Calculated properties

With r2SCAN+rVV10, we obtain for TiAg6Cl12 [R-3] a cell volume per atom of 22.9 Å3/atom.
With DFT-r2SCAN, we obtain for AgCu2GaS4 [Pmn21] a cell volume per atom of 19.2 Å3/atom.
Calculations on ordered Mg0.4Cd0.6S0.4Te0.6 [Imm2] with DFT-r2SCAN yield a cell volume per atom of 30.1 Å3/atom.
Calculations on dolomite MgCaC2O6 [R-3] (under uniaxial strain of +0.5% in the [0001] direction) with DFT (LDA) yield a cell volume per atom of 10.2 Å3/atom. As measured, unstrained MgCaC2O6 (R-3) has a volume of 10.67 Å³/atom (297 K, diffraction).